Computed values

Crystal  Symmetry  Case  Method  Volume [A^3/atom]  experiment
La2Mg4AgAu  Amm2  -  DFT-r2SCAN  25.0  -
Ge5SSe2Te2  R3m  -  DFT-PBEsol  23.0  -
CaRh3Ga2  P6/mmm  -  DFT-r2SCAN  17.1  -
AgInTeS  I2_12_12_1  -  DFT-r2SCAN  28.9  -
K3BaNb4O12  Im-3m  -  DFT-r2SCAN  13.0  -
V15AgC8  Cm  -  DFT-r2SCAN  11.0  -
K2CaCuBr5  Cmc2_1  -  r2SCAN+rVV10  29.2  -
CoNi2Al  P4/mmm  -  DFT (LDA)  10.5  -
Ti2FeCu  Fm-3m  -  DFT-r2SCAN  13.9  -
CdZr3Se  Cmcm  -  r2SCAN+D3(BJ)-ATM  22.1  -
Y2ZrSe5  Cmcm  -  r2SCAN+rVV10  30.3  -
In2Al5P6As  R3m  -  PET-MAD-S 1.6+D3(BJ) (machine-learned potential)  22.0  -
C4H10  P2_1/c  P = 2 GPa  rVV10  6.6  -
AgAl  Cmme  -  r2SCAN+SOC  16.4  AgAl (R-3m): volume = 17.18 Å³/atom (diffraction)
Sr2TiVO6  I4/mmm  -  r2SCAN+U  11.7  -
VWZr2C4  R-3m  -  PET-MAD-S 1.6 (machine-learned potential)  11.2  -
Na4CrF6  P4/mmm  -  r2SCANh  16.6  -
Sr2Rh4GaGe3  P-4m2  -  DFT-r2SCAN  18.7  -
In2MnZnF6  Fm-3m  +2% isotropic strain within the (110) plane  r2SCAN+rVV10  14.6  -
La4Mg7Sn6  C2/m  -  DFT-r2SCAN  27.6  -
C13H14Co  Pc  -  r2SCAN+rVV10  8.1  -
ScGa2AlO6  R-3  -  MACE-MPA-0 (machine-learned potential)  10.5  -
YNi4Rh  F-43m  -  DFT-r2SCAN  13.4  -
Ti3VS6  P-31c  -  DFT-r2SCAN  17.7  -